Measured properties

Experiment gives C4H5O2 (P-1, 44 atoms per cell, 173 K, diffraction) a cell volume V of 403.6 Å³.